Simulation summary

We ran r2SCAN+rVV10 with HSE06 band edges on the Se_{Cd} defect in Cd2SeS [P3m1, #156] (Wyckoff site 1b, x = 1/3, y = 2/3, z = 0.48) (remark: further charges may be stable) and found that its unpaired electron count at charge +2 is 0.00, its unpaired electron count at charge +1 is 1, its unpaired electron count at charge 0 is 0.00 and its unpaired electron count at charge -2 is 0.00.
When the As_{Ge} defect in GeSb2Te4 [R3m, #160] is calculated with r2SCAN+rVV10 with HSE06 band edges (remark: further charges may be stable), the trap level E_t − E_v (+1/−1) is 0.30 eV and the trap depth E_c − E_t (+1/−1) is 0.10 eV.
We ran DFT-r2SCAN on the (001) surface plane of Sr2Si5N8 [Cc, #9] (remark: may be polar) and found that its E_surf is 2.07 J m-2.
When Fe2Ge3 [P-4c2, #116] is calculated with optB88-vdW, the average volume per atom is 13.8 Å^3/atom.
We ran DFT-r2SCAN on the (001) surface plane of YCuOTe [P4/nmm, #129] (top layer half a plane of Cu, then Te) and found that its E_surf is 0.74 J m-2.
We ran DFT-r2SCAN on CaMg3O4 [Cmmm] and found that its shear modulus is 108 GPa and its Young's modulus is 262 GPa.
When RhTi6N4 [Cmcm, #63] is calculated with DFT-HSE06, the calculated bandgap is 0.00 eV.
We ran rSCAN on Nb2CN [P-3m1] and found that its electronic DOS in a window of about ±0.4 eV centered on the Fermi energy is 0.376 states/eV per atom.
When La2Ir3Al [R-3m, #166] is calculated with DFT-r2SCAN, the compression modulus is 148 GPa.
When Cs2LiAlAs2 [Pmmn] is calculated with DFT-HSE06, the calculated E_g (direct) is 0.96 eV.
We ran rVV10 on C4H2N10O7 [Pc, #7] (at 6 GPa) and found that its a-axis lattice constant is 7.412 Å, its b is 7.726 Å, its lattice parameter c is 8.209 Å, its ρ is 2.409 g cm⁻³, its average nearest-neighbour interatomic distance is 1.246 Å and its minimum first-shell distance around C is 1.303 Å. Measurements on C4H2N10O7 (Pc) find a = 7.8 Å (single crystal, 173 K, single-crystal XRD, on the paper's own axes).
We ran r2SCAN+U on SnVO4 [I4_1md, #109] and found that its distance to the convex hull is 40 meV per atom, its ρ is 5.90 g cm⁻³ and its DFT+SOC formation energy is -2.172 eV/atom.
We ran r2SCAN+rVV10 on Rb2ZrF5 [P4/mmm, #123] and found that its ρ is 3.57 g cm⁻³, its E_compound − E_competing phases is 201 meV per atom and its cohesive energy E_c is 4.80 eV/atom.
When double perovskite LiSr2ReO6 [Fm-3m] is calculated with DFT-r2SCAN, the highest ν_NQR(O) is 0.041 MHz.
When SrZnO2 [R-3m, #166] (under biaxial strain of +2% in the (10-10) plane, other dimensions fixed) is calculated with r2SCAN+D4, the lowest zone-centre optic mode frequency (negative when imaginary) is 114.3 cm-1, the average high-frequency dielectric constant is 3.159 and the directionally averaged long-wavelength refractive index is 1.777.
When the V_{Zn}^0 defect (site 3 of 3) in Ca2Au3Zn4Al [P-4m2, #115] (pure-element reservoirs, 30-atom supercell) is calculated with r2SCAN+SOC (remark: doubtful: it includes the strain energy of another functional's geometry), the formation energy is 0.80 eV.
We ran r2SCAN+rVV10 on Y5SnSe4 [I4/m] and found that its imaginary part of the interband dielectric function at 3 eV is 6.9 and its imaginary part of the interband dielectric function at 5 eV is 6.7.
When Ge4SiC5 [Cm, #8] is calculated with DFT-r2SCAN, the average volume per atom is 11.8 Å^3/atom.
We ran r2SCAN+U on CeAm2TaO6 [P2_1/c, #14] and found that its net magnetic moment μ is 0.00 μ_B/atom.
When CeYO2Te [I4mm, #107] is calculated with DFT-r2SCAN, the N_V (300 K) is 9.7e+20 cm⁻³, the spacing between the uppermost valence band and the next one of like spin is 1.18 eV and the energy distance to the opposite-spin VBM is 1.24 eV.
When BaSrPtI [P2_1/m, #11] is calculated with DFT-r2SCAN, the formation energy is -1.34 eV/atom.
When Al2Si2S5O [Cm, #8] is calculated with DFT-HSE06, the ρ is 2.718 g cm⁻³, the average nearest-neighbour interatomic distance is 2.018 Å, the a-axis lattice constant is 5.703 Å, the b is 9.993 Å, the lattice parameter c is 6.174 Å and the lattice angle β of the conventional cell is 95.82 deg.
We ran r2SCAN+rVV10 on CsLi2I2Cl [Cmcm, #63] and found that its density of states effective mass for electrons is 0.40 m_0, its effective conduction band density of states (300 K) is 6.2e+18 cm⁻³, its energy of the next conduction band above the lowest one is 0.12 eV, its effective mass of a hole (m*_h) is 1.4 m_0, its hole DOS effective mass is 4.0 m_0 and its N_V (300 K) is 2e+20 cm⁻³.
When A15 Mo3Pt [Pm-3n] is calculated with DFT-r2SCAN, the ρ is 12.95 g cm⁻³, the E_compound − E_competing phases is 70 meV per atom, the cohesive energy E_c is 5.75 eV/atom and the density of states at the Fermi level is 0.94 per eV per atom.